Simulation summary

We ran r2SCAN on AlSiSr (P-6m2) and found that its mean linear thermal expansion at 300 K is 13.8 ppm/K, its fully quasi harmonic thermal expansion at 300 K is 14.9 ppm/K, its electrons part of thermal expansion is 0.1 ppm/K, its mean Gruneisen parameter at 300 K is 1.40, its thermal pressure at 300 K is 2.1 MPa/K and its zero point swelling is 0.57 % of volume.
We ran r2SCAN on Mg3Mo2Al18 (Fd-3m) and found that its mean linear thermal expansion at 300 K is 12.6 ppm/K, its mean linear thermal expansion from 300 to 1000 K is 13.7 ppm/K, its fully quasi harmonic thermal expansion at 300 K is 13.4 ppm/K, its mean Gruneisen parameter at 300 K is 1.63, its thermal pressure at 300 K is 3.6 MPa/K and its zero point swelling is 0.70 % of volume.
When AlB2-type TiB2 (P6/mmm) is calculated with r2SCAN, the mean linear thermal expansion at 300 K is 5.0 ppm/K, the mean linear thermal expansion from 300 to 1000 K is 7.1 ppm/K, the fully quasi harmonic thermal expansion at 300 K is 5.1 ppm/K, the mean Gruneisen parameter at 300 K is 1.32, the thermal pressure at 300 K is 3.8 MPa/K and the zero point swelling is 0.95 % of volume. As measured, it has a linear thermal expansion coefficient of 7.8 10⁻⁶/K.
We ran r2SCAN on Ni3N (trinickel nitride) (P6_322) and found that its mean linear thermal expansion at 300 K is 9.7 ppm/K, its mean linear thermal expansion from 300 to 1000 K is 11.1 ppm/K, its fully quasi harmonic thermal expansion at 300 K is 10.3 ppm/K, its electrons part of thermal expansion is 0.2 ppm/K, its mean Gruneisen parameter at 300 K is 1.70 and its thermal pressure at 300 K is 6.2 MPa/K. Measurements on Ni3N (hexagonal, P6322) find a linear thermal expansion coefficient of 13 10⁻⁶/K.
We ran r2SCAN on BaO7SrTa2 (Immm) and found that its mean linear thermal expansion at 300 K is 9.1 ppm/K, its mean linear thermal expansion from 300 to 1000 K is 10.1 ppm/K, its fully quasi harmonic thermal expansion at 300 K is 9.7 ppm/K, its mean Gruneisen parameter at 300 K is 1.42, its thermal pressure at 300 K is 3.2 MPa/K and its zero point swelling is 0.59 % of volume.
When skutterudite BaRu4Sb12 is calculated with r2SCAN, the mean linear thermal expansion at 300 K is 9.1 ppm/K, the mean linear thermal expansion from 300 to 1000 K is 9.6 ppm/K, the fully quasi harmonic thermal expansion at 300 K is 9.6 ppm/K, the electrons part of thermal expansion is 0.2 ppm/K, the mean Gruneisen parameter at 300 K is 1.61 and the thermal pressure at 300 K is 2.7 MPa/K.
When SrY2O4 (strontium yttrate) (Pnma) is calculated with r2SCAN, the mean linear thermal expansion at 300 K is 10.3 ppm/K, the mean linear thermal expansion from 300 to 1000 K is 11.4 ppm/K, the fully quasi harmonic thermal expansion at 300 K is 10.8 ppm/K, the mean Gruneisen parameter at 300 K is 1.52, the thermal pressure at 300 K is 3.6 MPa/K and the zero point swelling is 0.65 % of volume. Measurements on it find a linear thermal expansion coefficient of 10.9 10⁻⁶/K (300 to 1273 K, high-temperature powder XRD).
We ran r2SCAN on CrSi2-type tantalum digermanide and found that its mean linear thermal expansion at 300 K is 9.5 ppm/K, its mean linear thermal expansion from 300 to 1000 K is 9.9 ppm/K, its fully quasi harmonic thermal expansion at 300 K is 10.0 ppm/K, its mean Gruneisen parameter at 300 K is 1.85, its thermal pressure at 300 K is 4.6 MPa/K and its zero point swelling is 0.35 % of volume.
When Ba4Hf3O10 (I4/mmm) is calculated with r2SCAN, the mean linear thermal expansion at 300 K is 7.3 ppm/K, the mean linear thermal expansion from 300 to 1000 K is 8.2 ppm/K, the fully quasi harmonic thermal expansion at 300 K is 7.7 ppm/K, the mean Gruneisen parameter at 300 K is 1.36, the thermal pressure at 300 K is 3.1 MPa/K and the zero point swelling is 0.47 % of volume.
We ran r2SCAN on clinopyroxene ZnSiO3 (C2/c) and found that its mean linear thermal expansion at 300 K is 12.3 ppm/K, its mean Gruneisen parameter at 300 K is 0.93, its thermal pressure at 300 K is 2.3 MPa/K, its zero point swelling is 0.72 % of volume, its volume at 300 K is 11.26 Å³/atom and its density at 300 K is 4.17 g/cm³. In the lab, it shows a volume of 11.05 Å³/atom (diffraction). In the lab, ZnSiO3 (amorphous) shows a density of 3.86 g/cm³ (glass).
When As4HgMgSi2 (I-4) is calculated with r2SCAN, the mean linear thermal expansion at 300 K is 6.0 ppm/K, the mean linear thermal expansion from 300 to 1000 K is 6.7 ppm/K, the fully quasi harmonic thermal expansion at 300 K is 6.1 ppm/K, the mean Gruneisen parameter at 300 K is 0.75, the thermal pressure at 300 K is 1.2 MPa/K and the zero point swelling is 0.45 % of volume.
We ran r2SCAN+U on CaNi4O8 (R-3m) and found that its mean linear thermal expansion at 300 K is 6.0 ppm/K, its mean linear thermal expansion from 300 to 1000 K is 7.5 ppm/K, its fully quasi harmonic thermal expansion at 300 K is 6.1 ppm/K, its mean Gruneisen parameter at 300 K is 0.71, its thermal pressure at 300 K is 1.7 MPa/K and its zero point swelling is 0.76 % of volume.
We ran r2SCAN on monoclinic hafnium(IV) oxide (P2_1/c) and found that its mean linear thermal expansion at 300 K is 5.7 ppm/K, its mean linear thermal expansion from 300 to 1000 K is 6.9 ppm/K, its fully quasi harmonic thermal expansion at 300 K is 5.8 ppm/K, its mean Gruneisen parameter at 300 K is 1.27, its thermal pressure at 300 K is 3.4 MPa/K and its zero point swelling is 0.59 % of volume. As measured, it has a linear thermal expansion coefficient of 6.5 10⁻⁶/K (monoclinic, 273 to 673 K).